formula & symmetry & system & theory & result & experiment \\
\hline
Ac2HAsO2 & Cm & - & LDA & density ρ 8.24 g cm⁻³ & - \\
In$_{5}$As$_{3}$S$_{3}$ & Pmm2 & - & HSE06 & magnetization M 0.00 μ_B/atom & - \\
Li2NiAlO4 & P2/m & - & r2SCAN+U & formation energy per atom -2.28 eV/atom & - \\
rock-salt HfN & Fm-3m & - & r2SCAN & near-Fermi-level density of states (DOS, window half-width ≈ 0.2 eV) 0.298 states/eV per atom; Fermi-surface average of v$_{F}$ 11.14 10⁵ m/s; free-carrier plasma energy averaged over all directions 9.331 eV; (ρλ)_avg over directions 6.596 10⁻¹⁶ Ω m² & HfN (Fm-3m): plasma energy = 8.01 eV (film, 295 K, Drude-Lorentz fit to published optical spectra) \\
Rb$_{2}$GeAs$_{2}$ & Ibam & - & PBE & density ρ 3.74 g cm⁻³; decomposition energy ΔE$_{d}$ (compound minus competing phases) -49 meV/atom; E$_{coh}$ 2.64 eV/atom & - \\
ordered LaAs$_{0.25}$P$_{0.75}$ & Pm$\bar{3}$m & - & PBEsol & atomic volume 27.1 A^3/atom & - \\
wurtzite AlP & P63mc & (11-20) surface, 11.7 Å film & PBE0@PBE & computed smallest direct gap 3.250 eV & bulk AlP (phase not stated): smallest direct gap = 3.62 eV (77 K) \\
PbCdSeTe(11$\bar{2}$0) & R3m & 6.5 Å film & HSE06 & computed smallest direct gap 2.441 eV & - \\
φ-AgIn2 & I4/mcm & - & PBEsol & atomic volume 21.8 A^3/atom & volume = 22.17 Å³/atom (diffraction) \\
CaMnNH & R$\bar{3}$m & - & r2SCAN+rVV10 & density ρ 3.66 g cm⁻³; decomposition energy ΔE$_{d}$ (compound minus competing phases) 70 meV/atom; E$_{coh}$ 3.92 eV/atom & - \\
HoCu3S3 & R-3 & temperature: 300 & Boltzmann equation in r2SCAN+rVV10 & average lattice thermal conductivity at 300 K from the Boltzmann transport equation with r2SCAN 1.48 W/m·K; smallest eigenvalue of the κ$_{L}$ tensor at 300 K (r2SCAN-BTE) 1.36 W/m·K; anisotropy factor κ$_{lat}$(max)/κ$_{lat}$(min) at T = 300 K from the BTE with the r2SCAN meta-GGA 1.13; mean relative phonon linewidth at 300 K (dispersion-corrected r2SCAN) 3.6 %; relative coherence contribution to the lattice thermal conductivity at 300 K (dispersion-corrected r2SCAN) 16 % & - \\
Pd$_{3}$AgCu$_{2}$Sn$_{2}$ & Pm & +1.6% biaxial strain in the (001) plane, other dimensions held & PBE & computed energy band gap 0.00 eV & - \\